[DFT (r2SCAN)] Ca4MgSi2N6 (Fddd, No. 70): phonon contribution to the entropy (T = 50 K) = 10 J/(mol K), phonon contribution to the entropy (T = 100 K) = 51 J/(mol K), phonon contribution to the entropy (T = 200 K) = 144 J/(mol K), phonon contribution to the entropy (T = 298 K) = 229 J/(mol K), phonon contribution to the entropy (T = 600 K) = 416 J/(mol K), phonon contribution to the entropy (T = 1000 K) = 572 J/(mol K)
[DFT (r2SCAN)] Y13In2 intermetallic (P-1, No. 2): energy above hull (E_hull) = 54 meV per atom, cohesive energy = 4.04 eV per atom, density of states at the Fermi level = 0.81 per eV per atom, bare linear specific-heat coefficient γb = 28.5 mJ/(mol K²), ρ = 4.85 g cm⁻³
[DFT (r2SCAN)] Ta4Mo intermetallic (I4/mmm, No. 139): energy above hull (E_hull) = 20 meV per atom, cohesive energy = 7.57 eV per atom, density of states at the Fermi level = 1.08 per eV per atom, bare linear specific-heat coefficient γb = 12.80 mJ/(mol K²), ρ = 15.58 g cm⁻³, formation energy with SOC = -0.087 eV per atom
[DFT (r2SCAN)] amorphous Mg7Cu3 (remark: a learned potential made the glass): lattice vibrational entropy at 300 K = 3.90 k_B per atom, zero-point vibrational energy = 33.6 meV per atom
[PBEsol+DMFT] orthorhombic strontium molybdenum trioxide (SrMoO3): linear specific heat coefficient γ = 6.305 mJ/(mol K²); vs expt.: Sommerfeld coefficient 7.9 mJ/(mol K²) (roughly, from the heat capacity, on single crystals)
[DFT (r2SCAN)] tricopper silicide (Cu3Si) (Pm-3m, No. 221): heat capacity at constant volume (50 K) = 22.0 J/(mol K), heat capacity at constant volume (100 K) = 58.0 J/(mol K), heat capacity at constant volume (200 K) = 85.2 J/(mol K), heat capacity at constant volume (298 K) = 92.8 J/(mol K), heat capacity at constant volume (600 K) = 98.0 J/(mol K), heat capacity at constant volume (1000 K) = 99.2 J/(mol K)
[DFT (r2SCAN)] strontium yttrium platinum arsenide SrYPt2As2 (P6_3/mmc, No. 194): energy above hull (E_hull) = 0.0 meV per atom, cohesive energy = 5.12 eV per atom, density of states at the Fermi level = 0.30 per eV per atom, bare linear specific-heat coefficient γb = 4.26 mJ/(mol K²), ρ = 9.01 g cm⁻³, formation energy with SOC = -1.263 eV per atom
[DFT (r2SCAN)] sodium copper fluoride NaCu4F8 (C2/m, No. 12): energy above hull (E_hull) = 95 meV per atom, cohesive energy = 3.68 eV per atom, density of states at the Fermi level = 0.93 per eV per atom, bare linear specific-heat coefficient γb = 28.5 mJ/(mol K²), ρ = 3.85 g cm⁻³
[DFT (r2SCAN)] GeRuS (Pmn21): heat capacity at constant volume (50 K) = 9.6 J/(mol K), heat capacity at constant volume (100 K) = 32.4 J/(mol K), heat capacity at constant volume (200 K) = 57.0 J/(mol K), heat capacity at constant volume (298 K) = 65.7 J/(mol K), heat capacity at constant volume (600 K) = 72.3 J/(mol K), heat capacity at constant volume (1000 K) = 73.8 J/(mol K)
[PBEsol+DMFT] Nb6Cr7 intermetallic (R-3m, No. 166): linear specific heat coefficient γ = 38.47 mJ/(mol K²)
[DFT (r2SCAN)] La4Ag2ZnAl intermetallic (R-3m, No. 166): energy above hull (E_hull) = 39 meV per atom, cohesive energy = 3.61 eV per atom, density of states at the Fermi level = 0.93 per eV per atom, bare linear specific-heat coefficient γb = 17.60 mJ/(mol K²), ρ = 6.48 g cm⁻³
[r2SCAN+U] La2CoMnO6 (P21/c): phonon contribution to the entropy (T = 50 K) = 14 J/(mol K), phonon contribution to the entropy (T = 100 K) = 52 J/(mol K), phonon contribution to the entropy (T = 200 K) = 138 J/(mol K), phonon contribution to the entropy (T = 298 K) = 211 J/(mol K), phonon contribution to the entropy (T = 600 K) = 366 J/(mol K), phonon contribution to the entropy (T = 1000 K) = 488 J/(mol K)
[DFT (r2SCAN)] Ti2Cu3 (P4/nmm): energy above hull (E_hull) = 2 meV per atom, cohesive energy = 4.35 eV per atom, density of states at the Fermi level = 0.30 per eV per atom, bare linear specific-heat coefficient γb = 3.55 mJ/(mol K²), ρ = 7.02 g cm⁻³
[DFT (r2SCAN)] Fe3Pd12Ag (P4/mmm): energy above hull (E_hull) = 16 meV per atom, cohesive energy = 4.26 eV per atom, density of states at the Fermi level = 0.68 per eV per atom, bare linear specific-heat coefficient γb = 25.8 mJ/(mol K²), ρ = 11 g cm⁻³
[r2SCAN+rVV10] barium selenide Ba2Se (P-3m1, No. 164): energy above hull (E_hull) = 85 meV per atom, cohesive energy = 3.90 eV per atom, density of states at the Fermi level = 0.65 per eV per atom, bare linear specific-heat coefficient γb = 4.56 mJ/(mol K²), ρ = 4.05 g cm⁻³
[DFT (r2SCAN)] Ti3Fe (Cmcm): energy above hull (E_hull) = 98 meV per atom, cohesive energy = 4.70 eV per atom, density of states at the Fermi level = 1.12 per eV per atom, bare linear specific-heat coefficient γb = 10.56 mJ/(mol K²), ρ = 5.30 g cm⁻³